First-principles data

BEEF-vdW gives Ca2Bi3 in #12 a D(E) averaged from about 0.4 eV below to about 0.4 eV above EF of 0.456 states/eV per atom. DFT-r2SCAN gives HfZr2P2 in #127 an ε′(633 nm) of -0.81 and an imaginary part of the dielectric constant at a wavelength of 633 nm of 16. DFT-r2SCAN gives Y2AsSe in #166 a reflectivity at 450 nm of 26 %, a reflectivity at 550 nm of 19 %, a reflectivity at 633 nm of 8 % and a reflectivity at 650 nm of 6 %. HSE06 + spin-orbit coupling predicts that electrons in SrAl2Si2O8 in P-3c1 has a Seebeck coefficient at 600 K and a carrier concentration of 1e+18 cm⁻³ of -489 μV/K and a Seebeck coefficient at 600 K and a carrier concentration of 1e+19 cm⁻³ of -294 μV/K. DFT (LDA) predicts that LaCuOS in #129 has a cell volume per atom of 15.8 Å³ per atom. In the lab, it shows a volume of 17.00 Å³/atom (diffraction). DFT-r2SCAN predicts that MnCu4In in #216 has a shortest Cu–Cu bond length of 2.44 Å, a NN Mn–Cu separation of 2.86 Å and a NN Cu–In separation of 2.87 Å. DFT-r2SCAN gives Mo2Ni3Pt4 in C2/m a Bader volume averaged over Mo sites of 12.4 Å^3, a Bader volume averaged over Ni sites of 10.6 Å^3 and a Bader volume averaged over Pt sites of 16.6 Å^3. DFT-r2SCAN predicts that Mo2NiPt in #59 has an unscreened Drude plasma frequency ħω_p of 4.80 eV, a smallest principal value of unscreened ħω_p of 3.34 eV, an energy of the lowest plasmon mode of 13.26 eV, a solar absorptance of an opaque sample of 36 %, a fraction of daylight transmitted by a 10-nm-thick film of 12 % and a hyperbolic spectral bandwidth Δ(ħω) of 0.00 eV. r2SCAN with HSE06 band edges predicts that fluorine replacing sulfur (FS) in Cu2ZnSiTe3S in #8 (at the allowed chemical potentials that minimize its formation energy) has a defect formation energy at mid-gap of 1.83 eV. SevenNet-l3i5 (machine-learned potential) gives ordered MnAl0.5Ga0.5 in #123 (remark: without LO-TO splitting) a maximum zone-center phonon frequency (no LO-TO splitting) of 317 1/cm. DFT-HSE06 predicts that Al on B's site next to B on N's site in h-BN in P63/mmc has a pairing energy for (Al_B–B_N)⁰ from Al_B⁰ + B_N⁰ (isolated defects minus complex) of 0.71 eV, a pairing energy for (Al_B–B_N)⁻¹ from Al_B⁰ + B_N⁻¹ (isolated defects minus complex) of 0.62 eV and a pairing energy for (Al_B–B_N)⁻² from Al_B⁰ + B_N⁻² (isolated defects minus complex) of 0.54 eV. PET-OMat-S (machine-learned potential) gives Cs2HgI in #63 a lowest optical phonon frequency at Γ (imaginary shown as negative) of 10.06 1/cm. DFT-r2SCAN predicts that Mo2CoRu in #139 has a net magnetization of 0.00 μ_B/atom. r2SCAN + spin-orbit coupling gives BaZnPF in #129 (remark: The undoped crystal's own electrons and holes change the coefficient by 10 μV/K or more up to 10¹⁸ per cm³ at 600 K and up to 10¹⁹ at 900 K, and the second set's often at heavier doping and lower temperature too. Those values hang on the gap, and on giving electrons and holes the same relaxation time. r2SCAN usually makes a gap too narrow. HSE06 gives these bands a gap of 1.19 eV) an intrinsic a-axis conductivity normalised by the relaxation time τ at 600 K of 0.015 ×10¹⁸ per Ω m s, an intrinsic a-axis conductivity normalised by the relaxation time τ at 900 K of 0.25 ×10¹⁸ per Ω m s, a conductivity-to-relaxation-time ratio (undoped, c direction, 600 K) of 0.00056 ×10¹⁸ per Ω m s and a conductivity-to-relaxation-time ratio (undoped, c direction, 900 K) of 0.0069 ×10¹⁸ per Ω m s. DFT-r2SCAN gives a random mixed crystal of Cu2MgSiSeS3 in #31 a mixing energy of 5.4 meV atom⁻¹, an enthalpic interaction parameter of 0.058 eV per shared site, a density of 3.79 g/cm3 and a relative volume deviation from Vegard's law of -0.1 %. DFT-r2SCAN gives LaYCo10 in #47 a La magnetic moment of -0.26 Bohr magnetons and an Y magnetic moment of -0.25 Bohr magnetons. DFT-r2SCAN gives AlSbO4 in Cmmm an E above hull of 8 meV atom⁻¹, an E_coh of 5.22 eV/atom, a density of 5.77 g/cm3 and a formation enthalpy with spin-orbit coupling of -2.299 eV/atom. DFT-r2SCAN predicts that Ti2RuIr in Fm-3m has a NN Ti–Ir separation of 2.67 Å and a NN Ti–Ru separation of 2.67 Å. DFT-r2SCAN gives Sr2MgIr4Sn3 in P-4m2 (remark: metallic, and in good metals electrons carry most of the heat) a K/G of 2.90, a longitudinal sound velocity of 3.99 km s⁻¹, a shear-wave speed cs of 1.94 km s⁻¹, a mean acoustic wave velocity of 2.18 km s⁻¹, a TD of 232 K and a minimum lattice contribution to the thermal conductivity of 0.56 W m-1 K-1. HSEsol gives C3H5N9 in P-1 a theoretical electronic band gap of 4.57 eV. DFT-r2SCAN gives Pd2TiO6 in #11 a cell volume per atom of 11.6 Å³ per atom. r2SCAN+rVV10 gives C10H6Br4Cl2CuN2 in #15 an E above hull of 271 meV atom⁻¹, an E_coh of 4.59 eV/atom and a density of 2.70 g/cm3. DFT-HSE06 gives RbSrBO3 in #194 a theoretical electronic band gap of 4.84 eV. rVV10 predicts that C5H9NO6S in #2 (under uniaxial strain of +1.5% in the [001] direction) (remark: doubtful) has an average electron effective mass of 4.27 m0. DFT-r2SCAN gives KRaBP2O8 in #9 a B-site Vzz of -0.112 ×10²¹ V/m², a ηQ(B) of 0.74, a B NQCC (absolute value) of 0.110 MHz and a maximum boron nuclear quadrupole resonance (NQR) frequency of 0.060 MHz. r2SCAN+rVV10 gives amorphous Si72Ca17Al11 oxynitride with 59% N (remark: a learned potential made the glass; this method failed its lab check; its conductivities tend to be low) a κAF at 600 K of 1.35 W m-1 K-1. SevenNet-l3i5+D3(BJ) (machine-learned potential) gives KPbTlBr6 in #149 an incompressibility of 17 GPa. r2SCAN shifted to the HSE06 gap predicts that Mg3Mo2O8(SeO3) in #2 has a static refractive index n(0) of 2.02, an electronic part of the relative permittivity (εel) of 4.09, an index of refraction n for 589 nm light of 2.08, an optical anisotropy Δn in the long-wavelength limit of 0.062, a refractive-index anisotropy at 589 nm of 0.065 and an Abbe number (νd) of 25. r2SCAN+D3(BJ) gives Xe in #194 (-1.2% biaxial strain parallel to (0001)) a theoretical direct band gap of 6.931 eV. Measurements on unstrained Xe (solid, Fm-3m) find a band gap of 9.3 eV (55 K). DFT-HSE06 predicts that In2Ga3P3O3 in #25 has a theoretical direct band gap of 1.393 eV and a hole effective mass mh* harmonically averaged over directions of 0.292 m0. HSE06 + spin-orbit coupling gives holes in Ag3Rh(PO4)2 in C2/m a Seebeck coefficient at 600 K and a carrier concentration of 1e+18 cm⁻³ of 746 μV/K, a Seebeck coefficient at 600 K and a carrier concentration of 1e+19 cm⁻³ of 548 μV/K, a Seebeck coefficient at 600 K and a carrier concentration of 1e+20 cm⁻³ of 351 μV/K and a Seebeck coefficient at 600 K and a carrier concentration of 1e+21 cm⁻³ of 165 μV/K. DFT-PBEsol gives TiPdNiSn in #216 a mean ρ0 × λ over crystal directions of 13.76 10⁻¹⁶ Ω m².